First-principles data

Task: estimate the PBEsol+DMFT result for HfVS₃Te (#156) (+3% biaxial strain in the (0001) plane).
Answer: electronic specific heat coefficient 57.888 mJ/(mol K²)

Q: What does PBEsol+DMFT give for CaNi2As2 (P4/nmm)?
A: The electronic specific heat coefficient is 8.790 mJ/(mol K²).
As measured, CaNi2As2 (I4/mmm) has a Sommerfeld coefficient of 9.3 mJ/(mol K²) (from 2 to 10 K, from the heat capacity, on a single crystal).

Q: What does PBEsol+DMFT give for TiAuAl (#63)?
A: The electronic specific heat coefficient is 12.897 mJ/(mol K²).

Task: estimate the PBEsol+DMFT result for TmCo2Ge2 (I4/mmm).
Answer: electronic specific heat coefficient 8.785 mJ/(mol K²)

Q: What does PBEsol+DMFT give for WRhCoCu (#216)?
A: The electronic specific heat coefficient is 13.772 mJ/(mol K²).

Task: estimate the PBEsol+DMFT result for CaNi₃ (#166).
Answer: electronic specific heat coefficient 25.332 mJ/(mol K²)
In experiments on it, the Sommerfeld coefficient is 36.28 mJ/(mol K²) (with spin fluctuations fitted by a separate term, at a low temperature, by heat-pulse relaxation calorimetry, on a single crystal).

Q: What does PBEsol+DMFT give for LaFeCuAl₅ (#44) (+6.75% shear strain between [001] and [010])?
A: The electronic specific heat coefficient is 12.952 mJ/(mol K²).

Q: What does PBEsol+DMFT give for ZrNbAlC (#186)?
A: The electronic specific heat coefficient is 2.772 mJ/(mol K²).

Task: estimate the PBEsol+DMFT result for HfZrTi₂N₄ (#65).
Answer: electronic specific heat coefficient 9.688 mJ/(mol K²)

Q: What does PBEsol+DMFT give for VPd₆Au₂ (#12) (+4.5% shear strain between [001] and [010])?
A: The electronic specific heat coefficient is 43.443 mJ/(mol K²).

Task: estimate the PBEsol+DMFT result for the (101) surface of Co2ZnAl3 (P4/mmm) (5.5 Å film).
Answer: electronic specific heat coefficient 15.936 mJ/(mol K²)

Task: estimate the PBEsol+DMFT result for V2InO6 (C2/m).
Answer: electronic specific heat coefficient 20.043 mJ/(mol K²)

Task: estimate the PBEsol+DMFT result for VPd₂Ni (#123).
Answer: electronic specific heat coefficient 23.628 mJ/(mol K²)

Task: estimate the PBEsol+DMFT result for FeIr3 (Pm-3m).
Answer: electronic specific heat coefficient 17.148 mJ/(mol K²)

Task: estimate the PBEsol+DMFT result for VZnCd₂Ga₃ (#12).
Answer: electronic specific heat coefficient 6.384 mJ/(mol K²)

Task: estimate the PBEsol+DMFT result for Fe₃GaSi₂ (#191).
Answer: electronic specific heat coefficient 85.08 mJ/(mol K²)